Simulation summary

At the MS2 level, HfTaN (P3m1) shows a volume per atom of 14.1 Å³/atom.
At the r2SCAN meta-GGA level, Ca₃Al₂Ge₂ (Immm) shows a volume per atom of 24.8 Å³/atom.
According to r2SCAN meta-GGA, a random solid solution of AgAl₀.₂₆₇Ga₀.₇₃₃O₂ (R3̄m) has a volume per atom of 11.7 Å³/atom.
At the r2SCAN meta-GGA level, CoIrPt₁₄ (Amm2) shows a volume per atom of 15.1 Å³/atom.
At the r2SCAN meta-GGA level, Ti3NbAl2C2 (P3m1) shows a volume per atom of 14.0 Å³/atom.
According to r2SCAN meta-GGA, BeMoN₂ (P6₃mc) has a volume per atom of 8.9 Å³/atom.
According to r2SCAN+U, Bi2V2O7 (Cc) has a volume per atom of 12.8 Å³/atom.
According to DFT (PBEsol), YSc₂InN₄ (Pmm2) (+1% biaxial strain parallel to (010)) has a volume per atom of 12.5 Å³/atom.
According to rVV10, Sn₂CdO₂Cl₂ (C2/m) has a volume per atom of 21.6 Å³/atom.
At the r2SCAN meta-GGA level, Ca₃Mg₂Ag₆ (Im3̄m) shows a volume per atom of 23.0 Å³/atom.
According to r2SCAN meta-GGA, Pu₆VO₁₂ (R3̄) has a volume per atom of 14.2 Å³/atom.
According to BLYP, MgInSc₂Ni (Cmcm) has a volume per atom of 20.8 Å³/atom.
According to PET-OMat-S (machine-learned potential), Ta5Cr (C2/m) (+1% uniaxial strain along [001]) has a volume per atom of 17.3 Å³/atom.
At the r2SCAN meta-GGA level, Mg₂ZnF₆ (Pnnm) shows a volume per atom of 11.5 Å³/atom.
According to DFT (PBEsol), V₆Ga₂C (I4/mmm) (-1.5% biaxial strain parallel to (100)) has a volume per atom of 12.5 Å³/atom.
According to rVV10, CoC₄N₂H₄F₂ (Cmmm) (remark: not the ground state) has a volume per atom of 9.6 Å³/atom.
At the r2SCAN+U level, Sr₂LaMn₂O₇ (I4mm) shows a volume per atom of 12.5 Å³/atom.
According to r2SCAN+SOC, Cu₂AlBSe₄ (I4̄) has a volume per atom of 19.2 Å³/atom.
At the r2SCAN meta-GGA level, YIrAl4 (Cmcm) shows a volume per atom of 18.2 Å³/atom.
According to r2SCAN meta-GGA, Sr2ZrSe4 (Cm) has a volume per atom of 30.1 Å³/atom.
At the r2SCAN meta-GGA level, LaFeGeN (P4/nmm) shows a volume per atom of 16.4 Å³/atom.
According to AM05, HfMnFeP₂ (F222) has a volume per atom of 12.5 Å³/atom.
According to MACE-MPA-0 (machine-learned potential), Zr₂Sn (I4/mcm) has a volume per atom of 22.8 Å³/atom.
At the r2SCAN+rVV10 level, C₄H₈N₂O₂S (P1̄) shows a volume per atom of 9.1 Å³/atom. Experimentally, it has a volume of 9.64 Å³/atom (173 K, diffraction).
At the r2SCAN+rVV10 level, CdH₂Cl₂ (C2/m) shows a volume per atom of 20.5 Å³/atom.
At the r2SCAN meta-GGA level, YSc₇O₈ (Fm3̄m) shows a volume per atom of 11.3 Å³/atom.
According to r2SCAN meta-GGA, CaRuPtGe₂ (I4̄m2) has a volume per atom of 18.1 Å³/atom.
According to HSE06 hybrid DFT, CuAu₃Ga₂Al₂Te₈ (P2) has a volume per atom of 32.5 Å³/atom.
At the r2SCAN+rVV10 level, C8H4Cr2O8P2 (Cmce) shows a volume per atom of 13.6 Å³/atom. Experimentally, it has a volume of 14.39 Å³/atom (123 K, diffraction).
According to DFT (PBEsol), Sc₂Y₂GaN₅ (R3̄m) has a volume per atom of 12.0 Å³/atom.
According to r2SCAN+rVV10, Mn₂CrS₆ (C2/m) has a volume per atom of 18.3 Å³/atom.
According to r2SCAN meta-GGA, BaSiP₂O₈ (C2/m) (-1.6% biaxial strain parallel to (001)) has a volume per atom of 12.2 Å³/atom.